Within r2SCAN meta-GGA, NiCu [C2/m] is found to have a magnetic moment of 0.00 μ_B/atom.

Within r2SCAN+U, monoclinic HfO7Si2V [C2, #5] is found to have an incompressibility of 163 GPa.

cubic Ag3Bi4La3 [I-43d, #220] (temperature: 300) was studied in r2SCAN meta-GGA, where its r2SCAN-BTE phonon thermal conductivity at 300 K, maximised over all directions equals 1.45 W/m-K, its direction-averaged phonon thermal conductivity of the isotopically pure crystal at 300 K from the Boltzmann transport equation with r2SCAN equals 1.45 W/m-K, its τ_4ph⁻¹/τ_tot⁻¹ for heat-carrying modes (r2SCAN-BTE, T = 300 K) equals 5.2 %, its MFP below which phonons contribute 50% of κ_lat at 300 K (r²SCAN, BTE) equals 32.0 nm, its κ_lat along the a axis at 300 K from the phonon Boltzmann equation in r2SCAN equals 1.45 W/m-K and its b-axis lattice thermal conductivity at 300 K from the Boltzmann transport equation with r2SCAN equals 1.45 W/m-K.

Within GGA-PBEsol, orthorhombic CuMg3Pd [Cmcm, #63] (remark: without LO-TO splitting) is found to have a highest optical phonon frequency at Γ of 288 cm-1.

Within r2SCAN meta-GGA, rhombohedral H6MnPa [R-3m, #166] is found to have a ∂E_g/∂p of 11.4 meV/GPa, a calculated ∂E_g/∂(ln V) of -1.40 eV, a calculated direct-gap volume deformation potential a_V of -2.35 eV and a bulk modulus of 123 GPa.

trigonal Ag10InMg6 [P-31m, #162] was studied in r2SCAN meta-GGA, where its unscreened Drude plasma frequency ħω_p equals 6.77 eV, its unscreened plasma energy (minimum over polarisation directions) equals 6.68 eV, its energy of the lowest-lying plasmon equals 8.07 eV, its plasmonic figure of merit −ε′/ε″ at 633 nm equals 1.2, its solar energy absorption of an opaque layer equals 18 % and its luminous transmittance T_lum for a 10 nm thin film equals 27 %.

A random alloy of In1.5La0.5O3 [Ia-3] was studied in r2SCAN meta-GGA, where its enthalpy of formation equals -2.24 eV atom⁻¹.

Within r2SCAN+U, MnSc2VO6 [P1] is found to have a B/G ratio of 2.33, a longitudinal sound velocity v_L of 7.88 km s⁻¹, a shear wave velocity of 4.12 km s⁻¹, an average elastic wave velocity v_m of 4.61 km s⁻¹, a T_D of 614 K and a κ_L,min of 1.8 W/m-K.

Within r2SCAN meta-GGA, monoclinic LaRuY [P21/c, #14] is found to have an imaginary dielectric function ε_2 (interband only) at 0.5 eV of 55, an imaginary dielectric function ε_2 (interband only) at 0.75 eV of 42, an imaginary dielectric function ε_2 (interband only) at 1 eV of 34, an imaginary dielectric function ε_2 (interband only) at 1.25 eV of 25, an imaginary dielectric function ε_2 (interband only) at 1.5 eV of 21 and an imaginary dielectric function ε_2 (interband only) at 2 eV of 19.

8H-SiC [P63mc] (at 2 GPa) was studied in GGA-PBEsol, where its lowest optical phonon frequency at Γ (imaginary shown as negative) equals 109.4 cm-1, its direction-averaged optical dielectric constant equals 7.139, its directionally averaged long-wavelength refractive index equals 2.672 and its Δn (n_e − n_o) equals 0.039. As measured, SiC (3C, F-43m) at ambient pressure has an electronic permittivity of 6.52. As measured, SiC (8-layer polytype, P63mc) has a size of the birefringence of 0.0377 (doped, at 584 nm, interference fringes in a prism). As measured, SiC (hexagonal, P63mc) at ambient pressure has a refractive index of 2.63 (300 K).

Within r2SCAN+rVV10, a Pbam PbZrO3(001)/C2/m Al2O3(100) stack is found to have an interfacial work of separation of 1.83 J/m², a shortest interatomic distance across the interface of 1.92 angstrom and a dipole-induced potential shift at the interface of -1.23 eV.

Within r2SCAN meta-GGA, LiPr2IrO6 [P21/c] is found to have a largest local spin moment inside an atomic sphere, neglecting 4f moments of 0.80 Bohr magnetons and an energy of the lowest competing magnetic order relative to the lowest altermagnetic order of -22 meV per magnetic atom.

rhombohedral Ag2Ca3Pd7 [R-3m, #166] was studied in r2SCAN meta-GGA, where its plasma frequency equals 3.48 eV, its v_F,rms equals 4.99 ×10⁵ m/s, its figure of merit ρ_0λ equals 21.5 ×10⁻¹⁶ Ω m², its lowest free-carrier plasma energy equals 2.88 eV, its ħω_p (max) equals 3.74 eV and its resistivity scaling figure of merit ρλ for the best axis equals 18.9 ×10⁻¹⁶ Ω m².

Within r2SCAN meta-GGA, rhombohedral Ag5Y2Zn12 [R-3m, #166] is found to have an unscreened Drude plasma frequency ħω_p of 4.51 eV, an unscreened plasma energy (minimum over polarisation directions) of 4.30 eV, an energy of the lowest-lying plasmon of 11.01 eV, a plasmonic figure of merit −ε′/ε″ at 633 nm of 0.71, a solar energy absorption of an opaque layer of 30 % and a luminous transmittance T_lum for a 10 nm thin film of 31 %.

tetragonal Al4IrPt3Sr2 [P-4m2, #115] was studied in PBEsol + SOC, where its phonon energy at 50% accumulation of the 77 K electrical resistivity equals 9.5 meV.

orthorhombic K3S4Sb was studied in HSE06 hybrid DFT, where its calculated VBM–CBM gap equals 3.40 eV.

Within optB86b-vdW, triclinic PbC2N2H7I2Br [P1, #1] is found to have a calculated density of 3.85 g/cc and an E_hull (compound itself excluded from the hull) of 59 meV atom⁻¹.

Within r2SCAN meta-GGA, monoclinic BeBiF5 [C2/c, #15] is found to have a number of 6s electrons per bismuth atom in filled states of 1.9, a centroid of the occupied Bi 6s PDOS (E_VBM = 0) of -7.26 eV, a number of 6p electrons per bismuth atom in filled states of 0.9, a centroid of the occupied Bi 6p PDOS (E_VBM = 0) of -4.55 eV, a number of 2p electrons per fluorine atom in filled states of 5.6 and a centroid of the occupied F 2p PDOS (E_VBM = 0) of -3.07 eV.

orthorhombic Ag2RhY3 [Cmmm, #65] was studied in r2SCAN meta-GGA, where its DOS(E_F) equals 0.64 per eV per atom.

Within r2SCAN+rVV10, Cs4US4 [I-42m] is found to have a mean atomic volume of 39.6 Å3/atom.

C_Si in monoclinic Pt2SiSnTi2 [Pm, #6] (Wyckoff 1a (0.25, 0, 0.24), at the chemical potential limit that most favors the defect) was studied in r2SCAN with HSE06 band edges, where its E_form at the VBM (q = -4) equals 9.39 eV.

Within r2SCAN+U, triclinic B6InMnO18Sr6 [P-1, #2] is found to have a convex hull distance ΔE_hull of 0.0 meV atom⁻¹ and a calculated density of 4.51 g/cc.

Within HSE06 on a learned potential's paths, V_Ag migration in tetragonal Ag2F2SSeSr2 [P4mm, #99] (ion charge: 1, path: the easiest) is found to have a migration barrier of 0.06 eV.

Within r2SCAN meta-GGA, Ca3SF3 [R-3] (at 600 K) is found to have a κ_lat (a axis) of 2.1 W/m-K, a κ_L along b of 2.1 W/m-K and a κ_lat (c axis) of 2.5 W/m-K.

YCo2Al2 [I4/mmm] was studied in r2SCAN meta-GGA, where its DOS(E_F) equals 0.18 per eV per atom.

monoclinic GeSi2Sn [Cc, #9] (+2% [001] uniaxial strain) was studied in SevenNet-0 (machine-learned potential), where its lowest optical phonon frequency at Γ (imaginary shown as negative) equals 75.53 cm-1.

Within r2SCAN meta-GGA, Rh2O3(II)-type Al2O3 is found to have a convex hull distance ΔE_hull of 101 meV atom⁻¹, a cohesive energy E_c of 6.35 eV atom⁻¹ and a calculated density of 4.07 g/cc. In experiments on Al2O3 (phase not stated), the cohesive energy is 3060 kJ/mol (enthalpy of atomization) and the density is 3.97 g/cm³ (298 K, fibers).

monoclinic Bi3Cs3SSe5 [Cm, #8] was studied in OFR2, where its electron effective mass m* equals 0.20 m_e.

Within r2SCAN + SOC, p-type transport in trigonal MoSe4W [P-3m1, #164] (remark: The undoped crystal's own electrons and holes change the coefficient by 10 μV/K or more up to 10¹⁸ per cm³ at 900 K, and the second set's often at heavier doping and lower temperature too. Those values hang on the gap, and on giving electrons and holes the same relaxation time. r2SCAN usually makes a gap too narrow. HSE06 gives these bands a gap of 1.31 eV) is found to have a thermoelectric power at 600 K and a carrier density of 1e+18 cm⁻³ of 596 uV/K, a thermoelectric power at 600 K and a carrier density of 1e+19 cm⁻³ of 399 uV/K, a thermoelectric power at 600 K and a carrier density of 1e+20 cm⁻³ of 210 uV/K and a thermoelectric power at 600 K and a carrier density of 1e+21 cm⁻³ of 68 uV/K.

Within PET-OMat-S (machine-learned potential), tetragonal Ag2AuZn [P4/mmm, #123] is found to have a lowest optical phonon frequency at Γ (imaginary shown as negative) of 76.86 cm-1.

triclinic Nb2O5 [P-1, #2] was studied in r2SCAN meta-GGA, where its r2SCAN band gap without spin-orbit coupling equals 2.80 eV. When Nb2O5 (phase not stated) is measured, the band gap is 3.4 eV (n-type).

cubic AsCu3Se4 [P-43m, #215] (pressure: 1.5 GPa) was studied in HSEsol (remark: without LO-TO splitting), where its highest optical phonon frequency at Γ equals 260 cm-1.